First-principles data

YCu2GeSi in I4mm; DFT (PBEsol) (remark: without LO-TO splitting); top optical phonon: 386 cm-1
Zr2TiNi2Pd2As4 in Pm; r2SCAN meta-GGA; field gradient Vzz (Ti): -1.33 ×10²¹ V/m²; field gradient's asymmetry (Ti): 0.47; quadrupole coupling size (Ti): 7.93 MHz; highest NQR line (Ti): 1.66 MHz
Na3Co2SbO6 in C2/m; r2SCAN+U shifted to the HSE06 gap; onset of direct absorption at 1 per μm: 3.97 eV; computed onset above band gap: 0.98 eV; onset of direct absorption at 10 per μm: 5.17 eV; direct absorption at 589 nm: 0.00 per μm; efficiency of an ideal solar cell 0.5 μm thick by direct absorption: 0.5 %
YSiBO5 in P31; r2SCAN meta-GGA (remark: signs depend on the cell's orientation); electrons' part of the Pockels coefficient (r22): 0.16 pm/V; electrons' part of the Pockels coefficient (r11): -0.32 pm/V; electrons' part of the Pockels coefficient (r51): 0.15 pm/V; electrons' part of the Pockels coefficient (r41): 0.00 pm/V; electrons' part of the Pockels coefficient (r33): -0.31 pm/V; electrons' part of the Pockels coefficient (r13): 0.16 pm/V
Pt-Pd-Al compound Pt2PdAl in Fmmm, (111) slab, outermost layer Pd, subsurface PtAl; r2SCAN meta-GGA; tensile surface stress averaged over directions: 2.4 N/m
Rb6MnCl8 (rubidium manganese chloride) in Fm-3m; r2SCAN+U+rVV10; net moment: 0.33 μB/atom
Nb2MoSe4Te2 in P3m1, substitutional tantalum impurity at the niobium site (site 2 of 2), doped with 25% tantalum; HSE12s (remark: doubtful: the cells may be in different spin or electronic states, so their differences needn't come from the stated change); net spin moment of the cell: 1.978 μB; largest spin moment on one atom: 0.756 μB
a-Si0.95Zr0.05O2; r2SCAN+rVV10 (remark: a learned potential made the glass); Cahill-Pohl minimum thermal conductivity at 300 K: 1.0 W/(m K); Cahill-Pohl minimum thermal conductivity at high temperature: 1.1 W/(m K); longitudinal speed of sound: 5.69 km/s; transverse speed of sound: 3.40 km/s
half-Heusler HoNiSb, at T = 300 K; r2SCAN meta-GGA; median free path (heat carriers): 33 nm; median speed (heat carriers): 2.4 km/s; median lifetime (heat carriers): 16 ps
Mg2CdZnO4 in P3m1, -1.2% biaxial strain in the (0001) plane; r2SCAN meta-GGA; computed smallest direct gap: 1.229 eV
h-BN in P63/mmc; r2SCAN+rVV10 (remark: doubtful: two programs disagree under rev-vdW-DF2); mean lattice thermal conductivity at 300 K: 232.8 W/(m K); lattice thermal conductivity across the c axis at 300 K: 345.5 W/(m K); mean lattice thermal conductivity at 300 K with a single isotope of each element: 289.9 W/(m K); vs experiment: thermal conductivity 25.12 W/(m K) (hexagonal, 293 K), thermal conductivity 390 W/(m K) (polycrystal, in the basal plane, 295 K, steady state)
ZnAlAsS in Pmn21; r2SCANh; electronic permittivity: 6.48; lowest optical vibration at Γ: 35 cm⁻¹; highest vibration at Γ, with the longitudinal shift: 422 cm⁻¹
Rb4HfSe4 (rubidium hafnium selenide) in I-42m, +1.5% equibiaxial strain in (001); r2SCAN meta-GGA; energy relative to the unstrained cell: 1.631 meV/atom; mean in-plane stress, positive in tension: 0.364 GPa
Sr2LiAuO4 (strontium lithium gold oxide) in P4/mmm; DFT-LDA; volume: 13.2 Å³/atom
Cd4SeS3 in Pmn21, interstitial Se; r2SCAN+rVV10 with HSE06 band edges; unpaired electrons (charge +2): 0.00; unpaired electrons (charge +1): 1; unpaired electrons (charge 0): 0.00
Y2CoRu3 in R-3m; r2SCAN meta-GGA; unscreened plasma energy of free electrons: 3.78 eV; least unscreened plasma energy over polarisations: 2.52 eV; lowest plasmon: 9.92 eV; plasmonic quality −ε1/ε2 at 633 nm: 0.37; sunlight absorbed by an opaque piece: 33 %; daylight through a 10 nm film: 15 %
Nb3Ga on Si(110); r2SCAN with HSE06 band edges (remark: this method failed its lab check); electron barrier: 0.45 eV; hole barrier: 0.67 eV
Bi3AsS3 in P21/m, electrons; HSE06+SOC; Seebeck coefficient at 300 K (doping 1e+18 per cm³): -54 μV/K; Seebeck coefficient at 300 K (doping 1e+19 per cm³): -97 μV/K; Seebeck coefficient at 300 K (doping 1e+20 per cm³): -47 μV/K
NaH2PO4·2H2O in P212121; r2SCAN meta-GGA; hole mass (along b): 17 m_e; hole mass (along a): 30 m_e; hole mass (along c): 32 m_e
BiGaO3 (bismuth gallium oxide) in Pnma, neutral gallium-on-bismuth antisite defect, 40 atoms per supercell, pure elements as reference; HSE06 hybrid DFT (remark: doubtful: it includes the strain energy of another functional's geometry); defect formation energy: -0.92 eV
wurtzite-derived CdGeN2; r2SCAN meta-GGA; energy of formation: -0.11 eV/atom
luzonite Ga0.75Al0.25As; HSE06 hybrid DFT; computed smallest direct gap: 1.696 eV; vs experiment: Ga0.75Al0.25As (alloy, F-43m): band gap 1.81 eV (film, 300 K, direct, reflectivity)
BiMg2VO6 (bismuth magnesium vanadium oxide) in Cmcm; r2SCAN meta-GGA; energy above hull: 6 meV/atom; cohesive energy: 5.22 eV/atom; density: 5.07 g/cm³; formation energy with spin-orbit coupling: -2.438 eV/atom; vs experiment: density 5.093 g/cm³ (single crystal, calculated from X-ray cell, single-crystal X-ray diffraction)
ZrTi2Nb in P4/mmm; r2SCAN meta-GGA; quadrupole coupling size (Ti): 4.50 MHz; highest NQR line (Ti): 0.964 MHz; field gradient Vzz (Nb): 6.01 ×10²¹ V/m²; field gradient's asymmetry (Nb): 0.00; quadrupole coupling size (Nb): 46.5 MHz; highest NQR line (Nb): 7.75 MHz